First-principles data

Q: What does HSE06 give for Li3La3P4 [R-3m]?
A: The calculated Eg is 0.43 eV.

Q: What does HSE06 give for BaI₄ [P2₁/c]?
A: The calculated Eg is 2.20 eV.

Task: estimate the HSE06 result for ZnBaO₂ [I-42d].
Answer: calculated Eg 3.93 eV

Experimentally, InS (orthorhombic, Pnnm) has a band gap of 1.9 eV.
Q: What does r²SCAN give for InS [Fm-3m]?
A: The calculated Eg is 0.00 eV.

Measurements on NaCuZrS3 (Cmcm) find a band gap of 1.4 eV (powder, diffuse reflectance).
Task: estimate the HSE06 result for NaCuZrS3 [Cmcm].
Answer: calculated Eg 1.38 eV

Task: estimate the r2SCAN+SOC result for a (110) film of PdAu (about 10 Å thick ({100} on the underlying cubic axes)).
Answer: calculated Eg 0.00 eV

Q: What does HSE06 give for ordered AlP₀.₅As₀.₅ [P3m1] ((0001) in-plane biaxial strain of +3.6%)?
A: The calculated Eg is 2.00 eV.

Q: What does r2SCANh give for LuSr₂SbO₆ [Fm-3m]?
A: The calculated Eg is 5.45 eV.

Q: What does HSE06 give for CuS [P63/mmc]?
A: The calculated Eg is 0.00 eV.

Task: estimate the r²SCAN result for ZrYLiO₄ [Pbcm].
Answer: calculated Eg 4.15 eV

Q: What does HSE06 give for MgLi₄As₂ [R3m]?
A: The calculated Eg is 1.71 eV.

Q: What does HSE06 give for HgPbP₂Se₆ [P-1]?
A: The calculated Eg is 2.23 eV.

Task: estimate the GGA-PBEsol result for Rh₂LuB₂ [I4/mmm].
Answer: calculated Eg 0.00 eV

Q: What does r²SCAN give for ZnCuPd₂ [Fm-3m]?
A: The calculated Eg is 0.00 eV.

Q: What does HSE06 give for ordered Mg₀.₇₅Zn₀.₂₅Te [I-42m]?
A: The calculated Eg is 2.94 eV.

Experimentally, unstrained Bi2LaO4Cl (P21/c) has a band gap of 2.79 eV (powder, optical absorption edge).
Task: estimate the HSE06@PBE result for Bi₂LaO₄Cl [P4/mmm] (constrained to the YBi₂O₄Cl lattice).
Answer: calculated Eg 2.28 eV

Measurements on CdTe (F-43m) at ambient pressure find a band gap of 1.5 eV (bulk).
Q: What does PW91 give for sphalerite-type CdTe (P = 1 GPa)?
A: The calculated Eg is 0.77 eV.

Task: estimate the HSE06 result for Si₄As₂Te₃ [P-3].
Answer: calculated Eg 1.91 eV

Q: What does r²SCAN give for Ga₃Ni₂Li [P6/mmm]?
A: The calculated Eg is 0.00 eV.

Task: estimate the GGA-PBE result for ordered Ta₀.₂₅Nb₀.₇₅O₂ [C2/m] (P = 10 GPa).
Answer: calculated Eg 0.00 eV

Q: What does r2SCAN+U give for FeCaF₆ [P-1]?
A: The calculated Eg is 0.68 eV.

In experiments on Ta2O5 (phase not stated), the band gap is 4.0 eV (n-type).
Q: What does HSE06 give for B-Ta₂O₅?
A: The calculated Eg is 4.74 eV.

Task: estimate the HSE06 result for ordered Ga₁.₁₂₅Al₀.₈₇₅O₃ [P1].
Answer: calculated Eg 5.30 eV

Q: What does HSE06 give for Tl₂LiCl₃ [Cmcm]?
A: The calculated Eg is 3.68 eV.